Simulation summary

Measurements on Nb3Rh (Pm-3n) find a superconducting temperature of 2.5 K. Within r2SCAN, A15 Nb$_{3}$Rh is found to have an electron phonon coupling lambda of 0.43, a three lowest branches share of lambda of 11 %, a superconducting temperature of 0.54 K, a superconducting temperature anisotropic of 0.60 K, a superconducting temperature by McMillan's formula of 0.59 K and a superconducting temperature by Allen and Dynes formula of 0.60 K.

YZn$_{3}$ (No. 62) was studied in r2SCAN, where its electron phonon coupling lambda equals 0.42, its three lowest branches share of lambda equals 15 %, its superconducting temperature equals 0.33 K, its superconducting temperature anisotropic equals 0.34 K, its superconducting temperature by McMillan's formula equals 0.37 K and its superconducting temperature by Allen and Dynes formula equals 0.38 K.

YHf$_{2}$N$_{3}$ (No. 164) was studied in r2SCAN, where its electron phonon coupling lambda equals 0.59, its three lowest branches share of lambda equals 19 %, its superconducting temperature equals 4.4 K, its superconducting temperature anisotropic equals 4.6 K, its superconducting temperature by McMillan's formula equals 5.2 K and its superconducting temperature by Allen and Dynes formula equals 5.4 K.

Y2Cu2Te (P-6m2) was studied in r2SCAN, where its electron phonon coupling lambda equals 0.42, its three lowest branches share of lambda equals 42 %, its superconducting temperature equals 0.26 K, its superconducting temperature anisotropic equals 0.34 K, its superconducting temperature by McMillan's formula equals 0.32 K and its superconducting temperature by Allen and Dynes formula equals 0.32 K.

Within r2SCAN, Mg$_{2}$TiRh$_{5}$B$_{2}$ (No. 127) is found to have an electron phonon coupling lambda of 0.17, a three lowest branches share of lambda of 7 %, a superconducting temperature of 0.00 K, a superconducting temperature anisotropic of 0.00 K, a Sommerfeld coefficient with phonon enhancement of 5.8 mJ/(K² mol of formula units) and a states of both spins at Fermi level of 0.21 per eV per atom.

Within r2SCAN, Zr$_{2}$Mo$_{2}$C$_{3}$ (No. 12) is found to have an electron phonon coupling lambda of 0.50, a three lowest branches share of lambda of 30 %, a superconducting temperature of 1.9 K, a superconducting temperature anisotropic of 2.0 K, a superconducting temperature by McMillan's formula of 2.3 K and a superconducting temperature by Allen and Dynes formula of 2.4 K.

Measurements on YPd2Sn (Fm-3m) find an electron–phonon coupling constant of 0.7 (polycrystal, by McMillan's formula, inverted McMillan formula from Tc and the Debye temperature) and a superconducting temperature of 4.92 K (D0_3 (BiF3 type)). Heusler YPd$_{2}$Sn was studied in r2SCAN, where its electron phonon coupling lambda equals 1.91, its three lowest branches share of lambda equals 86 %, its superconducting temperature equals 6.2 K, its superconducting temperature anisotropic equals 6.3 K, its superconducting temperature by McMillan's formula equals 5.5 K and its superconducting temperature by Allen and Dynes formula equals 6.6 K.

NbTe3 (Cmcm) was studied in PBEsol + SOC, where its electron phonon coupling lambda equals 0.44, its three lowest branches share of lambda equals 20 %, its superconducting temperature equals 0.41 K, its superconducting temperature anisotropic equals 0.45 K, its superconducting temperature by McMillan's formula equals 0.49 K and its superconducting temperature by Allen and Dynes formula equals 0.50 K.

Zr$_{5}$AlSn$_{3}$ (No. 193) was studied in PBEsol + SOC, where its electron phonon coupling lambda equals 0.43, its three lowest branches share of lambda equals 15 %, its superconducting temperature equals 0.43 K, its superconducting temperature anisotropic equals 0.48 K, its superconducting temperature by McMillan's formula equals 0.49 K and its superconducting temperature by Allen and Dynes formula equals 0.50 K.

Experimentally, V3Ir (Pm-3n) has a superconducting temperature of 1.71 K (A15). A15 V$_{3}$Ir was studied in PBEsol + SOC, where its electron phonon coupling lambda equals 0.34, its three lowest branches share of lambda equals 10 %, its superconducting temperature equals 0.00 K, its superconducting temperature anisotropic equals 0.11 K, its Sommerfeld coefficient with phonon enhancement equals 7.7 mJ/(K² mol of formula units) and its states of both spins at Fermi level equals 0.61 per eV per atom.

Experiment gives SrPt3P (P4/nmm) a superconducting temperature of 8.4 K (antiperovskite-based tetragonal). SrPt$_{3}$P (No. 129) was studied in r2SCAN, where its electron phonon coupling lambda equals 4.08, its three lowest branches share of lambda equals 87 %, its superconducting temperature equals 11 K, its superconducting temperature anisotropic equals 12 K, its superconducting temperature by McMillan's formula equals 7.9 K and its superconducting temperature by Allen and Dynes formula equals 13 K.

Ti$_{4}$CN$_{3}$ (No. 13) was studied in PBEsol, where its electron phonon coupling lambda equals 0.50, its three lowest branches share of lambda equals 9 %, its superconducting temperature equals 3.2 K, its superconducting temperature anisotropic equals 3.5 K, its superconducting temperature by McMillan's formula equals 3.6 K and its superconducting temperature by Allen and Dynes formula equals 3.7 K.